First-principles data

Task: estimate the r2SCAN result for Ca2EuUN4 (I4/mmm).
Answer: crystallographic density D_x 7.20 g/cm³, cohesive energy 5.32 eV atom⁻¹ and density of states at the Fermi level 0.53 per eV per atom

Measurements on HfO2 (P21/c) find a volume of 11.53 Å³/atom (diffraction).
Q: What does r2SCAN give for OII-hafnium oxide?
A: The atomic volume is 9.9 Å³/atom.